Calculated properties

Q: What does PBE give for Ta₂Si [#140]?
A: The near-Fermi-level density of states (DOS, window half-width ≈ 0.2 eV) is 0.562 states/eV per atom.

Q: What does PBE give for theta-TaN [#187] (+4.5% strain applied along the [0001] axis)?
A: The near-Fermi-level density of states (DOS, window half-width ≈ 0.2 eV) is 0.034 states/eV per atom, the energy relative to the unstrained structure is 47.87 meV atom⁻¹ and the longitudinal stress in uniaxial tension (+) or compression (−) is 30.55 GPa.

Task: estimate the PBEsol result for rock-salt ScS [Fm-3m] (+2.4% uniaxial strain along [001]).
Answer: near-Fermi-level density of states (DOS, window half-width ≈ 0.2 eV) 0.521 states/eV per atom, average Fermi velocity 7.242 10⁵ m/s, unscreened plasma energy averaged over polarisation directions 6.713 eV, ωp (basal plane) 6.798 eV, c-axis Drude plasma frequency 6.541 eV and direction-averaged resistivity scaling figure of merit (ρ0λ) 8.519 10⁻¹⁶ Ω m²

Q: What does PBEsol give for tetragonal CsO₂ (+3% equibiaxial strain in (110), other strain components zero)?
A: The near-Fermi-level density of states (DOS, window half-width ≈ 0.2 eV) is 2.191 states/eV per atom, the average Fermi velocity is 0.893 10⁵ m/s, the unscreened plasma energy averaged over polarisation directions is 1.748 eV, the direction-averaged resistivity scaling figure of merit (ρ0λ) is 14.65 10⁻¹⁶ Ω m², the energy relative to the unstrained structure is 7.322 meV atom⁻¹ and the average in-plane stress (tensile positive) is 1.423 GPa.

Q: What does LDA give for WNbCSi [P3m1]?
A: The near-Fermi-level density of states (DOS, window half-width ≈ 0.2 eV) is 0.664 states/eV per atom and the average Fermi velocity is 2.959 10⁵ m/s.

Task: estimate the PBEsol result for PtCu₃ [#221] (remark: doubtful).
Answer: near-Fermi-level density of states (DOS, window half-width ≈ 0.2 eV) 0.463 states/eV per atom and average Fermi velocity 5.171 10⁵ m/s

Q: What does PBEsol give for ZrGa₂Al [#225] (cell parameters taken from ZrCu₂Al)?
A: The near-Fermi-level density of states (DOS, window half-width ≈ 0.2 eV) is 0.857 states/eV per atom, the average Fermi velocity is 4.680 10⁵ m/s, the second-order elastic constant C11 is 84.54 GPa, the second-order elastic constant C12 is 236.3 GPa, the second-order elastic constant C44 is -61.69 GPa and the unscreened plasma energy averaged over polarisation directions is 6.658 eV.

Task: estimate the r²SCAN result for NbWCN [#156].
Answer: near-Fermi-level density of states (DOS, window half-width ≈ 0.2 eV) 0.239 states/eV per atom, average Fermi velocity 3.990 10⁵ m/s, unscreened plasma energy averaged over polarisation directions 3.751 eV, ωp (basal plane) 3.898 eV, c-axis Drude plasma frequency 3.436 eV and direction-averaged resistivity scaling figure of merit (ρ0λ) 21.44 10⁻¹⁶ Ω m²

Q: What does r²SCAN give for rock-salt BP?
A: The near-Fermi-level density of states (DOS, window half-width ≈ 0.2 eV) is 0.356 states/eV per atom, the average Fermi velocity is 11.71 10⁵ m/s and the energy difference ΔE with respect to the zincblende phase is 1227 meV atom⁻¹.

In the lab, TiSi2 (Fddd) shows a plasma energy of 4.2 eV (Drude fit to optical constants).
Q: What does PBEsol give for C54 TiSi2 [Fddd]?
A: The near-Fermi-level density of states (DOS, window half-width ≈ 0.2 eV) is 0.364 states/eV per atom, the unscreened plasma energy averaged over polarisation directions is 5.166 eV and the direction-averaged resistivity scaling figure of merit (ρ0λ) is 12.09 10⁻¹⁶ Ω m².

Task: estimate the PBEsol result for B2 AuZn.
Answer: near-Fermi-level density of states (DOS, window half-width ≈ 0.2 eV) 0.238 states/eV per atom, average Fermi velocity 14.52 10⁵ m/s, unscreened plasma energy averaged over polarisation directions 9.466 eV and direction-averaged resistivity scaling figure of merit (ρ0λ) 8.184 10⁻¹⁶ Ω m²

Task: estimate the PBEsol result for ScMgGe [#194].
Answer: near-Fermi-level density of states (DOS, window half-width ≈ 0.2 eV) 0.462 states/eV per atom, Hill shear modulus 49.35 GPa, aggregate Young's modulus Y (VRH) 121.4 GPa, νH 0.230, aggregate compressional wave velocity VP 5.772 km s⁻¹ and speed of sound (shear waves, polycrystal) 3.417 km s⁻¹

Q: What does LDA give for perovskite-type ScRh₃B?
A: The near-Fermi-level density of states (DOS, window half-width ≈ 0.2 eV) is 0.611 states/eV per atom.

Task: estimate the PBEsol result for TiIrAl₂ [#119].
Answer: near-Fermi-level density of states (DOS, window half-width ≈ 0.2 eV) 0.460 states/eV per atom, average Fermi velocity 4.396 10⁵ m/s, Hill shear modulus 71.47 GPa, aggregate Young's modulus Y (VRH) 188.8 GPa, second-order elastic constant C11 240.3 GPa and second-order elastic constant C12 145.0 GPa

Q: What does optB88-vdW give for Sr₂SnNbO₆ [#123]?
A: The near-Fermi-level density of states (DOS, window half-width ≈ 0.2 eV) is 0.265 states/eV per atom.

Task: estimate the PW91 result for Ni₃Sn₂Te₂ [#166].
Answer: near-Fermi-level density of states (DOS, window half-width ≈ 0.2 eV) 0.663 states/eV per atom